{"compound": "Sc2Hf2C3", "space_group": "C2/m", "method": "r²SCAN", "unscreened plasma energy of the conduction electrons [eV]": 2.46, "lowest principal unscreened plasma frequency [eV]": 1.91, "lowest plasmon frequency [eV]": 19.24, "solar absorptivity of the opaque material [%]": 57, "fraction of daylight transmitted by a 10-nm-thick film [%]": 38, "hyperbolic window width [eV]": 0.00}
{"compound": "triclinic C16H28N10O10Zn", "space_group": "#2", "method": "r²SCAN+rVV10 shifted to the HSE06 gap", "n(589 nm) at 21° from the a axis": 1.59, "refractive index at 589 nm for light polarized at 50° to b": 1.70, "refractive index at 589 nm for light polarized at 40° to b": 1.74}
{"compound": "V4Cr2Ga", "space_group": "R-3m", "method": "r²SCAN", "nearest-neighbour V–Cr distance [Å]": 2.52, "V–V nearest-neighbor distance [Å]": 2.56, "nearest-neighbour V–Ga distance [Å]": 2.61}
{"compound": "tetragonal MgCd4Te5", "space_group": "#119", "method": "r²SCAN", "NLO coefficient d_powder [pm/V]": 41.3, "maximum SHG coefficient d for parallel pump and harmonic polarizations [pm/V]": 56.4, "Miller coefficient [pm/V]": 0.207}
{"compound": "cubic Laves phase CaPd2", "system": "inner-shell 3d5/2 electrons of Pd atoms", "method": "HSE", "binding energy relative to the Fermi level [eV]": 333.54}
{"compound": "tetragonal NiCu4ZnAl2", "space_group": "#123", "method": "r²SCAN", "modulus of elasticity in shear [GPa]": 46.7, "elastic modulus [GPa]": 127, "lateral contraction ratio ν": 0.36, "density ρ [g cm⁻³]": 7.40, "B [GPa]": 150, "universal anisotropy index A^U": 6.1}
{"compound": "monoclinic La2Yb2Te5", "space_group": "#11", "method": "r²SCAN+rVV10", "remark": "the magnetic order is undecided", "net magnetization [μB/atom]": 0.03}
{"compound": "orthorhombic Hf2CoPt", "space_group": "#63", "method": "r²SCAN + spin-orbit coupling", "Co orbital moment for magnetization along the c axis [μB]": 0.074, "orbital moment of Co for a-axis magnetisation [μB]": 0.069}
{"compound": "hexagonal Tl3BSe3", "space_group": "#176", "method": "HSE", "computed E_gap [eV]": 2.14}
{"compound": "cubic Sc4PSe3", "space_group": "#221", "system": "+2% biaxial strain in the (111) plane, other dimensions held", "method": "HSE", "lowest ω_opt(Γ) (< 0 if imaginary) [1/cm]": 78.28}
{"compound": "monoclinic Fe2F5·2H2O", "space_group": "#15", "method": "r²SCAN+U", "computed direct band gap [eV]": 0.88}
{"compound": "tetragonal K2GaH5", "space_group": "#123", "method": "r²SCAN", "remark": "without LO-TO splitting", "top zone-centre optical mode [1/cm]": 1472}
{"compound": "tetragonal Ca4Sb2S", "space_group": "#122", "system": "-0.5% biaxial strain in the (001) plane", "method": "r²SCAN", "E(ε) − E(0) [meV/atom]": 0.508, "average of the two in-plane principal stresses (tension taken as positive) [GPa]": -0.512}
{"compound": "BeGa2Se4", "space_group": "Pmn21", "system": "(010) surface", "method": "r²SCAN+rVV10", "surface ionisation energy [eV]": 6.03}
{"compound": "tetragonal CaFe2As2 (Ca122)", "space_group": "#139", "method": "r²SCAN", "formation energy per atom [eV atom⁻¹]": -0.58}
{"compound": "Sr2DyNbO6", "space_group": "P21/c", "system": "neutral O vacancy, site 4e at 0.18 0.02 0.27, O-rich", "method": "r²SCAN", "formation energy before geometry optimization [eV]": 6.99, "change in total magnetization ΔM (4f moments not counted) [μB]": 0.0}
{"compound": "trigonal CsCdMn2Br8", "space_group": "#147", "method": "HSE", "computed energy gap for one spin direction [eV]": 4.68}
{"compound": "orthorhombic CoCrSe2", "space_group": "#25", "system": "at 300 K", "method": "r²SCAN+rVV10", "frequency at 50% cumulative lattice thermal conductivity [1/cm]": 44, "frequency at 90% cumulative lattice thermal conductivity [1/cm]": 99}
{"compound": "ZrNi4In", "space_group": "F-43m", "system": "Pd substituting for Ni, 1 in 16", "method": "MACE-MPA-0 (machine-learned potential)", "energy of substitution [eV]": -0.03}
{"compound": "monoclinic LaYIr", "space_group": "#12", "method": "r²SCAN", "lightness (L*)": 70, "CIE a*": 6, "colour coordinate b*": -4, "chroma in the CIE L*a*b* colour space": 7}
{"compound": "Al6AsSb5", "space_group": "P3m1", "method": "PET-OMAD-S (machine-learned potential)", "cell volume per atom [Å³ per atom]": 28.1}
{"compound": "monoclinic TiMn2S6", "space_group": "#12", "system": "at 1 GPa", "method": "rev-vdW-DF2", "N(E) within ~0.2 eV of E_F [states/eV per atom]": 0.357, "degree of spin polarisation around E_F [%]": -22.65, "largest single-site spin moment (m_max) [μB]": 2.600}
{"compound": "rhombohedral Sc2InS", "space_group": "#166", "method": "r²SCAN", "remark": "metallic, and in good metals electrons carry most of the heat", "Wiedemann–Franz electronic thermal conductivity at room temperature [W/m·K]": 25, "Pugh's ratio B/G": 1.77, "compressional wave velocity [km s⁻¹]": 5.51, "transverse elastic wave velocity v_t [km s⁻¹]": 3.13, "average sound velocity [km s⁻¹]": 3.48, "Debye characteristic temperature [K]": 376, "lower limit of lattice thermal conductivity [W/m·K]": 0.86}
{"compound": "K3IrO4", "space_group": "I4/mmm", "method": "r²SCAN", "Θ_CW [K]": 0.038}
{"compound": "hexagonal Ti6FeTe2", "space_group": "#189", "method": "r²SCAN", "bulk elastic modulus [GPa]": 119}
{"compound": "triclinic Ac2CrTeO8", "space_group": "#2", "method": "r²SCAN", "chromium 3d occupation number per atom": 4.0, "occupied Cr 3d band centre relative to the VBM [eV]": -3.11, "actinium 6d occupation number per atom": 1.0, "occupied Ac 6d band centre relative to the VBM [eV]": -3.46, "actinium 5f occupation number per atom": 0.4, "occupied Ac 5f band centre relative to the VBM [eV]": -2.91}
{"compound": "monoclinic HgTl2PbBr4", "space_group": "#12", "system": "-0.5% biaxial strain in the (100) plane", "method": "MVS", "electron effective mass [m_e]": 0.34}
{"compound": "trigonal Mg3Ag2Ga4Al2", "space_group": "#164", "system": "(10-10)-oriented surface, 7.6 Å film", "method": "BEEF-vdW", "E_vac − E_F [eV]": 4.41}
{"compound": "trigonal Na3Bi (sodium bismuthide)", "space_group": "#165", "measured": "Na3Bi (6-layer polytype, P63/mmc): band gap = 0.07 eV (film, 3 layers, 4.5 K, scanning tunnelling spectroscopy); Na3Bi (bilayer (two triple layers), (001) oriented, P63/mmc): band gap = 0.41 eV (few layers, film, 2 layers, 5 K, scanning tunnelling spectroscopy)", "method": "r²SCAN+rVV10", "computed direct band gap [eV]": 0.26, "computed E_g^SOC [eV]": 0.00}
{"compound": "tetragonal Sr2Rh4Sn3Ge", "space_group": "#115", "method": "r²SCAN", "worst-axis resistivity scaling figure of merit ρ_0 × λ [×10⁻¹⁶ Ω m²]": 54.1}
{"compound": "tetragonal Ni5Cu4", "space_group": "#139", "system": "(0 0 1)-oriented surface, 5.2 Å film", "method": "r²SCAN", "E_vac − E_F [eV]": 4.76}
{"compound": "trigonal HgZnNiF6", "space_group": "#163", "method": "r²SCAN+U", "net magnetization [μB/atom]": 0.00}